Calculated properties

Task: estimate the WC result for GaAl₂Sb₃ in Imm2, No. 44.
Answer: calculated min. direct gap 0.850 eV

Task: estimate the DD-RSH-CAM result for a S vacancy defect in SrAu₂S₂ in I4₁/amd, No. 141 (remark: further charges may be stable).
Answer: (2+/0) transition level above the valence band 0.51 eV, (2+/0) transition level below the conduction band 2.44 eV, (0/2−) transition level above the valence band 2.61 eV and (0/2−) transition level below the conduction band 0.35 eV

Task: estimate the r²SCAN result for Gd₅Y₃O₁₂ in I2₁2₁2₁, No. 24.
Answer: spin splitting between the valence band edges 0.03 eV and conduction band edge splitting ΔEc between spin channels 0.04 eV

Q: What does r2SCAN+rVV10 give for KGeBr3 in P21/m?
A: The CBM effective mass is 0.52 m₀.

Q: What does r²SCAN give for Pt₉AgSn₂ in P4/mmm, No. 123?
A: The plasma frequency ωp is 3.91 eV, the √⟨v_F²⟩ is 3.40 ×10⁵ m/s, the ρ·λ is 12.1 ×10⁻¹⁶ Ω m², the minimum plasma energy ħω_p is 3.07 eV, the largest principal plasma frequency is 4.27 eV and the electrical resistivity times electron mean free path (ρ·λ) for transport along the best axis is 10.6 ×10⁻¹⁶ Ω m².

Task: estimate the GGA-PBEsol result for LaCu2Ga3 in P6/mmm (-1.6% biaxial strain in the (10-10) plane).
Answer: lowest ω_opt(Γ) (< 0 if imaginary) 78.92 cm-1

Task: estimate the r2SCAN+SOC result for the Na₂CdSTe (11-20) surface in P3m1, No. 156 (4.6 Å film).
Answer: E_vac − E_VBM 4.55 eV

Task: estimate the r2SCAN+rVV10 result for Hg3AsS4Cl in P63mc (at 300 K).
Answer: frequency below which phonons contribute 50% of κL 26 cm-1 and frequency below which phonons contribute 90% of κL 75 cm-1

Q: What does r2SCAN+rVV10 give for IrNi₃Cu₂ in P-3m1, No. 164?
A: The average DOS within approximately ±0.4 eV of the Fermi level is 0.970 states/eV per atom, the spin polarization ratio near the Fermi energy is -46.71 % and the largest on-site spin moment is 0.780 Bohr magnetons.

Q: What does r²SCAN give for BaNiIrAs2 in I-4m2?
A: The occupation n_5p per Ba atom is 6.0, the mean energy of the filled barium 5p states measured from the Fermi level is -14.12 eV, the occupation n_3d per Ni atom is 8.8, the mean energy of the filled nickel 3d states measured from the Fermi level is -2.40 eV, the occupation n_5d per Ir atom is 8.0 and the mean energy of the filled iridium 5d states measured from the Fermi level is -3.56 eV.

Q: What does r²SCAN give for Sc3FeGa3Sn2 in P-62m?
A: The formation energy is -0.48 eV atom⁻¹.

Q: What does r2SCANh give for monoclinic KClO3 in P21/m?
A: The V/N is 17.0 Å^3/atom.
As measured, KClO3 (P21/m) has a volume of 17.05 Å³/atom (diffraction).